| crystal | symmetry | case | theory | remark | calculated bandgap [eV] | experiment |
|---|---|---|---|---|---|---|
| Ca3Ga2Si3O12 garnet | - | - | DFT-HSE06 | - | 6.4 | - |
| monoclinic BaInTe2 | P2_1/c, No. 14 | - | r2SCAN+rVV10 | - | 0.0 | - |
| orthorhombic VFeRhPt | Pmmm, No. 47 | +1% axial strain in the [001] direction | DFT-r2SCAN | doubtful | 0.0 | - |
| monoclinic ZrTi2Nb6 | C2/m, No. 12 | - | DFT-HSE06 | - | 0.0 | - |
| rhombohedral Cs3NaU3Se8 | R-3m, No. 166 | - | DFT-HSE06 | - | 2.2 | - |
| tetragonal CrCoPt6 | P4mm, No. 99 | - | HSEsol | - | 0.0 | - |
| (010) orthorhombic Ru2PtAl3 surface | Cmmm, No. 65 | 12.6 Å thick film | DFT-HSE06 | - | 0.0 | - |
| cubic AgPd5Te8 | F-43m, No. 216 | - | DFT-r2SCAN | - | 0.0 | - |
| tetragonal MgCrRh4Ga2 | P4/mmm, No. 123 | - | PBEsol+DMFT | - | 0.0 | - |
| monoclinic BiO2 | C2/c, No. 15 | - | HSE06+D3 | - | 2.6 | band gap = 2.0 eV (powder) |
| orthorhombic ThH2Po | Pmmn, No. 59 | - | DFT-HSE06 | - | 0.8 | - |
| rhombohedral Ba2AuP | R-3m, No. 166 | - | DFT-HSE06 | - | 1.2 | - |
| tetragonal La5Cd2Sn | I4/mcm, No. 140 | - | DFT-HSE06 | - | 0.0 | - |
| rhombohedral KClF6 | R-3, No. 148 | - | WC | - | 3.4 | - |
| Y3GaSe2 | Immm | (010) surface, 5.7 Å film | DFT-r2SCAN | - | 0.0 | - |
| spinel Sn3N4 | Fd-3m | - | r2SCANh | - | 1.7 | band gap = 1.55 eV (γ, spinel) |